cubic perovskite SrFeO3 in Pm-3m, parallel spin configuration / MS-B86bl / largest atomic spin magnetic moment: 3.164 μ_B [lab value: SrFeO3 (Pm-3m): ordered moment = 2.96 μB (for Fe, at 2 K, by neutron diffraction, on a single crystal)]
CsCuF3 in P4/mbm, (100) surface, 6.4 Å film / DFT-HSE06 / largest atomic spin magnetic moment: 0.819 μ_B
MnSe2 in P-3m1, spins 120° spiral / DFT-HSE06 / largest atomic spin magnetic moment: 3.538 μ_B [lab value: MnSe2 (cubic, Pa-3): ordered moment = 5 μB (for Mn, 4.2 K)]
UNCl in P4/nmm / PBEsol+U / largest atomic spin magnetic moment: 2.009 μ_B
RuF2I2 in Cmmm / DFT-HSE06 (remark: not the ground state) / largest atomic spin magnetic moment: 1.345 μ_B
CrVF6 in R-3 / DFT-PBEsol / largest atomic spin magnetic moment: 2.908 μ_B
MgFeO4 in Pnc2 / DFT-HSE06 / largest atomic spin magnetic moment: 2.491 μ_B
Rb2NaCrI6 in P-3m1 / DFT-PBEsol / largest atomic spin magnetic moment: 2.987 μ_B